r2SCAN predicts that orthorhombic Sc7Ga2Te2 (Imm2, orthorhombic) has a largest sphere-integrated spin magnetisation of 0.33 Bohr magnetons.
r²SCAN+U predicts that Bi2FeF11 (Ibam) has a largest sphere-integrated spin magnetisation of 3.99 Bohr magnetons.
r²SCAN+U+rVV10 gives NaCoCl3 (C2/c) a largest sphere-integrated spin magnetisation of 2.58 Bohr magnetons and an altermagnetic stabilisation energy, min E_other − min EAM of 0.0 meV per magnetic atom.
As measured, GdCu2Si2 (I4/mmm) has an ordered moment of 7.2 μB (for Gd, give or take 0.4, at 2 K). r2SCAN gives tetragonal GdCu2Si2 (I4/mmm, tetragonal) a largest sphere-integrated spin magnetisation of 7.08 Bohr magnetons.
r2SCAN gives orthorhombic CmSeCl (Pnma, orthorhombic) a largest sphere-integrated spin magnetisation of 6.75 Bohr magnetons and an altermagnetic stabilisation energy, min E_other − min EAM of -2.5 meV per magnetic atom.
r2SCAN gives MnIr2Pt (P4/mmm) a largest sphere-integrated spin magnetisation of 3.70 Bohr magnetons.
r2SCAN predicts that Y3Ni13B2 (P6/mmm) has a largest sphere-integrated spin magnetisation of 0.49 Bohr magnetons.
r2SCAN predicts that tetragonal Sr2CrPt4Ge3 (P-4m2, tetragonal) has a largest sphere-integrated spin magnetisation of 3.35 Bohr magnetons.
r2SCAN gives LiCeAc2S5 (Cmc21) a largest sphere-integrated spin magnetisation of 0.98 Bohr magnetons.
r2SCAN gives hexagonal Fe3Al9Si (P63/mmc, hexagonal) a largest sphere-integrated spin magnetisation of 1.30 Bohr magnetons.
r²SCAN+U gives BaCoP2O7 (P-1) a largest sphere-integrated spin magnetisation of 2.59 Bohr magnetons.
Experiment gives Ba2FeMoO6 (Fm-3m) an ordered moment of 4.1 μB (for Fe, 10 K, neutron powder diffraction). r²SCAN+U predicts that orthorhombic Ba2FeMoO6 (Immm, orthorhombic) has a largest sphere-integrated spin magnetisation of 3.52 Bohr magnetons.